According to r2SCAN, LaAuO3 (space group Pbcm) has a theoretical density of 8.43 g/cc and a cohesion energy of 5.27 eV atom⁻¹.
According to PBEsol, hexagonal-diamond Ge (space group P63/mmc) has a unit-cell edge length a of 3.998 Å, a c-axis length of 6.584 Å, a theoretical density of 5.292 g/cc and a mean nearest-neighbour distance of 2.452 Å. In the lab, Ge (P63/mmc) shows a = 3.986, c = 6.577 Å (nanostructure, synchrotron X-ray diffraction). In the lab, Ge (diamond, Fd-3m) shows a density of 5.32 g/cm³ (298 K).